HISS+SOC gives AgSbSn (F-43m) (+2.25% uniaxial strain along [001], other dimensions held) a calculated band gap of 0.00 eV.

Experiment gives GaN (F-43m) a highest zone-centre phonon of 552 cm⁻¹. LDA predicts that rock-salt gallium mononitride (Fm-3m) (remark: doubtful: the pseudopotential, basis or grid may have caused an error; without LO-TO splitting) has a highest Γ-point phonon frequency of 316 cm^-1.

In the lab, NiF2 (P42/mnm) shows a formation enthalpy of -157.2 kcal/mol (298 K). r2SCAN gives rutile nickelous fluoride an E_form of -2.27 eV/atom.

LDA gives AsGa4P2Sb (I-42m) a V/N of 22.4 Å^3/atom.

MGGAC gives CoOP (P2_13) a directionally averaged hole effective mass (harmonic mean) of 1.867 mₑ.

r2SCAN predicts that Cu2HfSe2Te (C2/m) has a directionally averaged hole effective mass (harmonic mean) of 0.276 mₑ.

r²SCAN with spin–orbit coupling gives dibismuth tritelluride (C2/m) (remark: The undoped crystal's own electrons and holes change the coefficient by 10 μV/K or more up to 10¹⁹ per cm³ at 300 K, up to 10²⁰ at 600 K and up to 10²⁰ at 900 K, and the second set's often at heavier doping and lower temperature too. Those values, of which some even have their sign reversed, hang on the gap, and on giving electrons and holes the same relaxation time. r2SCAN usually makes a gap too narrow. HSE06 gives these bands a gap of 0.13 eV) a S (undoped, third-best conducting axis, 300 K) of 72 μV K⁻¹, a S (undoped, third-best conducting axis, 600 K) of 44 μV K⁻¹ and a S (undoped, third-best conducting axis, 900 K) of 18 μV K⁻¹.

r²SCAN+U+rVV10 predicts that AgBr5CuK2 (Cmc2_1) has a max. atomic-sphere spin moment m_s of 0.30 μB and an E(best non-AM order) − E(best AM order) of -4.3 meV per magnetic atom.

r²SCAN with HSE06 band edges predicts that a Va_S center in discandium trisulfide (Fddd) (site 16e at 0.37 0.12 0.12, in the growth that favours it most) (remark: further charges may be stable) has a defect formation energy with E_F halfway between the VBM and CBM of 0.72 eV.

r2SCAN gives Pd4Sr3Zn2 (C2/m) a real dielectric function ε_1(633 nm) of -4.0 and a dielectric loss factor ε″ at 633 nm wavelength of 8.9.

r2SCAN predicts that IrPt2Rh (R3m) has a V/N of 14.6 Å^3/atom.

r²SCAN+rVV10 predicts that orthorhombic ZnSb(001) on top of cubic Ar(111) has an interface separation energy of 0.110 J/m2, a shortest interatomic distance across the interface of 3.95 angstrom and a dipole-induced potential shift at the interface of 0.162 eV.

HSE06 predicts that F6K3Zn (P-1) has a compression modulus of 35 GPa.

PBEsol predicts that Al3AsP2 (P3m1) (+1.5% uniaxial strain along [1-100]) has a calculated band gap of 1.15 eV.

r²SCAN+rVV10 shifted to the HSE06 gap gives Cl6NpRbSr (P-31c) a refractive index perpendicular to the c axis at 589 nm of 1.63 and an index of refraction for c-polarized light (589 nm) of 1.60.

r2SCAN predicts that CoPt3Cu2 (Cmmm) has a mean net atomic charge of Co from Bader analysis of 0.67 e, a mean net atomic charge of Pt from Bader analysis of -0.48 e and a mean net atomic charge of Cu from Bader analysis of 0.38 e.

r2SCAN gives AlGeMo6 (Pm-3) an E_form of -0.22 eV/atom.

r²SCAN+U gives O4TaV (I4_1md) (at 300 K) a κ_L of 11 W/m-K, a κ_lat without phonon-isotope scattering of 11 W/m-K, a lattice thermal conductivity at a grain size of 100 nm of 6.7 W/m-K, a phonon thermal diffusivity D_ph of 4.0 mm²/s, a volumetric heat capacity at constant volume of 2.81 MJ/(m³ K) and a C_v-weighted anharmonic phonon linewidth as % of frequency of 1.7.

r²SCAN with spin–orbit coupling predicts that holes in α-beryllium dihydride has a maximum S²σ/τ at 300 K of 24 ×10¹⁰ W/(m K² s), a maximum S²σ/τ at 600 K of 51 ×10¹⁰ W/(m K² s) and a maximum S²σ/τ at 900 K of 71 ×10¹⁰ W/(m K² s).

r²SCAN+rVV10 predicts that Br6FrTl5 (C2/m) has an energy above the hull (EAH) of 45 meV atom⁻¹, a mass density of 6.30 g/cm³ and an energy of formation including the spin-orbit interaction of -1.011 eV/atom.

r2SCAN gives MnRu2 (Cm) a 3d-projected local density of states at the Fermi level per eV per manganese atom of 0.48 and a 4d-projected local density of states at the Fermi level per eV per ruthenium atom of 0.73.

r2SCAN predicts that PdTi2V (P4_2/mmc) has a lowest optical phonon frequency at Γ (imaginary shown as negative) of 138.6 cm^-1.

r²SCAN with HSE06 band edges predicts that a Fe_Cu center in BaCu2O2 (I4_1/amd) has a ZPL for capture of a valence-band hole (initial charge state 0) of 1.50 eV, a lattice relaxation energy for hole capture by the 0 charge state of 0.30 eV, a mean phonon energy E_ph for capture of a hole by the 0 charge state of 41 meV, a S (Huang–Rhys, lower bound) for h⁺ capture at q = 0 of 7.2, a classical barrier height E_b for nonradiative h⁺ capture at q = 0 of 1.22 eV and a luminescence band maximum for radiative capture of a hole by the defect with charge 0 of 1.20 eV.

AMSET without the carriers' screening of phonons (r²SCAN's bands fitted to HSE06's, with spin-orbit coupling) gives PbCu2O2 (C2/c) (temperature: 900, bands: hse06, carriers: electrons, doping: 19) an AMSET electron drift mobility at T = 900 K of 13 cm² V⁻¹ s⁻¹, an electron mobility μ_e at 900 K along the second-highest-mobility axis (AMSET) of 12 cm² V⁻¹ s⁻¹, a fraction of electron scattering due to polar phonons in the pure crystal at 900 K of 99 %, a polar optical phonon scattering rate of electrons in the pure crystal at 900 K of 292.2 per ps, an AMSET-calculated mobility at 900 K for an electron concentration of 10¹⁹ cm⁻³ of 12 cm² V⁻¹ s⁻¹ and an electrical conductivity at an electron concentration of 10¹⁹ cm⁻³ and 900 K (AMSET) of 19 S/cm.

r²SCAN with spin–orbit coupling gives BaAg2HfSe4 (I222) a r2SCAN+SOC band gap of 1.03 eV.

HSE06 predicts that InSe4Ta (C2/m) has a calculated minimum direct energy gap of 0.34 eV, a calculated band-gap energy (incl. SOC) of 0.15 eV and a calculated E_g^dir (with SOC) of 0.23 eV.

rMS-RPBEl predicts that the (101) surface of HfTa2Al2 (P4/mbm) (10.8 Å film) has a density of states within about 0.2 eV of the Fermi energy of 0.697 states/eV per atom.

r²SCAN+rVV10 predicts that SnGe2Se6 (C2/c) has an E(VB) − E(VB−1) of 0.01 eV.

r2SCAN predicts that HfAuZn (P63/mmc) has a shortest Hf–Au bond length of 2.70 angstrom and a nearest-neighbour Zn–Zn distance of 2.83 angstrom.

HSE06 predicts that AcFO2Pb (P2_1/m) has a calculated band gap of 3.62 eV.

r2SCAN gives Ba3CaN6Tc2 (P-3m1) an in-plane (ab) hole effective mass of 1.5 mₑ and a hole effective mass along c of 13 mₑ.

r2SCAN gives AlH6NaRb2 (Fm-3m) a calculated band gap of 2.87 eV.